First-principles data

NaHAt (P1̄) by r²SCAN shifted to the HSE06 gap with spin–orbit coupling -> refractive index at 589 nm (perpendicular to the bc plane) 1.92, refractive index at 589 nm (at 10° from b) 1.92, refractive index at 589 nm (at 8° from c) 1.97
SnSi5C6 (Pmm2) by HSE06 -> theoretical smallest direct gap 1.815 eV
AlGaO₃ (R3̄) by HSE06 with spin-orbit coupling -> theoretical band gap 6.0 eV; vs expt.: AlGaO3 (alloy, R-3c): band gap 6.45 eV (film, XPS energy-loss onset)
Ni₂MgBiO₆ (R3) by r²SCAN+rVV10 -> bulk modulus 175 GPa
RhSrGeSi₂ (I4mm) by r2SCAN -> nearest neighbours (Rh–Si) 2.38 Å, nearest neighbours (Rh–Ge) 2.51 Å, nearest neighbours (Sr–Ge) 3.17 Å
Au₅MnSb (P4/mmm) by r2SCAN -> volume 20 Å³/atom
W₁₇O₄₇ (P2/m) by r²SCAN+U -> shear modulus 87 GPa
R-Nb₂O₅ by r2SCAN -> elastic constant (C44) 53.1 GPa, elastic constant (C55) 53.4 GPa, elastic constant (C66) 25.4 GPa, elastic constant (C15) -0.5 GPa, elastic constant (C25) -5.5 GPa, elastic constant (C35) 4.1 GPa
Fe7Ga3 (C2/m) by r2SCAN -> volume 12 Å³/atom
MnZr₃Sc₃Sb₂ (P6̄2m) by r2SCAN -> log moment slope with log volume 2.22, hydrostatic bulk modulus 73.2 GPa
Li₂CuCoP₂O₈ (P2₁/m) by r²SCAN+U -> mean Bader basin volume (Li) 3.1 Å³, mean Bader basin volume (Cu) 9.4 Å³, mean Bader basin volume (Co) 9.6 Å³, mean Bader basin volume (P) 2.8 Å³, mean Bader basin volume (O) 13.8 Å³
CoMgCuF₆ (C2/c) by r²SCAN+U -> mean phonon frequency (Cu) 201 cm-1, mean phonon frequency (Mg) 345 cm-1, mean phonon frequency (Co) 222 cm-1, mean phonon frequency (F) 301 cm-1
InIrY₂ (P4/mmm) by r2SCAN -> permittivity at 633 nm (ε1) -1.8, permittivity at 633 nm (ε2) 14
GeSiS4 (I-4), Al on Ge's site by r²SCAN with HSE06 band edges (remark: further charges may be stable) -> transition level above valence band (0/-1) 0.84 eV, transition level below conduction band (0/-1) 2.74 eV
a-HfO₂, cerium substituting for hafnium (Ce_Hf) by HSE06 (remark: this method failed its lab check; a learned potential made the glass) -> standard deviation over sites of the transition level above valence band (0/-1) 0.10 eV
La8Bi5Se (I-4) by r²SCAN+rVV10 -> states at Fermi level with spin-orbit coupling 0.95 per eV per atom
Zn₃O₉S₂ (P2₁/m), vacancy on the zinc sublattice (V_Zn), at (0.37, 0.25, 0.26), Wyckoff 2e, for the growth condition that minimizes the defect's E_f by r²SCAN with HSE06 band edges (remark: further charges may be stable) -> formation energy with Fermi level at valence band top (charge +2) 4.14 eV, formation energy with Fermi level at valence band top (charge -1) 4.62 eV, formation energy with Fermi level at valence band top (charge -2) 6.96 eV
SbAsSe₄ (Cm) by r²SCAN+rVV10 -> volume 27 Å³/atom
TiSbP₃O₁₂ (R3c) by r2SCAN -> largest electrons' part of the Pockels coefficient 1.23 pm/V
Mg6ZnIn2 (P42/mnm) by r2SCAN -> colour CIELAB (L*) 94, colour CIELAB (a*) 0.00, colour CIELAB (b*) 0.00, colour CIELAB (C*) 0.00
C₈H₁₂FNO₄S (P1̄) by r²SCAN+rVV10 -> shear modulus 5.5 GPa, Young's modulus 14.6 GPa, Poisson ratio 0.32, density 1.65 g/cm³, hydrostatic bulk modulus 12.5 GPa, universal anisotropy index 2.8
Ga₃In₃Sc₂ (Pmmm) by r2SCAN -> width of hyperbolic range 0.00 eV, mean interband ε2 from 800 to 2500 nm 35
Bi₂ScLi₃ (P3̄m1) by r²SCAN-L -> density of states within about 0.2 eV of the Fermi level 0.150 states/eV per atom
BiAgLi₂S₄ (I4̄2m) by r2SCAN -> hole mass (harmonic mean over directions) 0.668 m_e